Task: estimate the r2SCAN+rVV10 result for Ta2SbS4 (P-3m1).
Answer: calculated electronic band gap 0.00 eV

Q: What does BLYP give for C54 titanium disilicide ((001) biaxial strain, ε = +2%)?
A: The electronic DOS in a window of about ±0.2 eV centered on the Fermi energy is 0.381 states/eV per atom, the strain energy is 8.325 meV atom⁻¹ and the average in-plane stress (tensile positive) is 4.236 GPa.

Q: What does HSE06 give for PbSn2IF5 (Cm)?
A: The calculated electronic band gap is 3.27 eV.

Task: estimate the PBEsol result for a cubic (3C) BP layer with a thickness of 20 µm and a doping density of 4 × 10¹⁵ cm⁻³.
Answer: energy relative to the phase-separated binaries 0.0 meV atom⁻¹

Task: estimate the PBE result for FeCoNi (I4mm).
Answer: electronic DOS in a window of about ±0.4 eV centered on the Fermi energy 1.026 states/eV per atom, spin polarization P close to the Fermi level -58.15 % and largest on-site spin moment 2.600 Bohr magnetons

Task: estimate the PBEsol result for AuIn2 (Fm-3m).
Answer: electronic DOS in a window of about ±0.2 eV centered on the Fermi energy 0.342 states/eV per atom, Fermi-surface average of v_F 11.61 10⁵ m/s, polycrystalline shear modulus in the Voigt-Reuss-Hill approximation 21.39 GPa, VRH-averaged elastic modulus E 58.13 GPa, C11 92.68 GPa and C12 56.41 GPa

Q: What does HSE06 give for Ba3ZnON2 (P4/mmm)?
A: The volume is 22.1 Å3/atom.

Task: estimate the GW (G0W0@r2SCAN) result for Na2LiPS4 (I-42m).
Answer: calculated electronic band gap 4.32 eV

Task: estimate the HSEsol result for 2H-CuAlO2 (P63/mmc).
Answer: calculated electronic band gap 3.52 eV

Q: What does PBE give for AuSn3 (Pm-3m)?
A: The Fermi-surface average of v_F is 8.873 10⁵ m/s, the polycrystalline shear modulus in the Voigt-Reuss-Hill approximation is 6.67 GPa, the VRH-averaged elastic modulus E is 19.30 GPa, the C11 is 62.99 GPa, the C12 is 58.58 GPa and the C44 is 13.40 GPa.

Task: estimate the r2SCAN result for NaClO4 (I41/a).
Answer: volume 12.4 Å3/atom
Measurements on NaClO4 (Cmcm) find a volume of 13.58 Å³/atom (diffraction).

Task: estimate the HSE06@PBE result for wurtzite zinc telluride (external pressure of 4.5 GPa).
Answer: calculated electronic band gap 2.50 eV
Experimentally, ZnTe (P63mc) has a band gap of 2.3 eV (nanostructure, micro-photoluminescence of single nanowires at room temperature).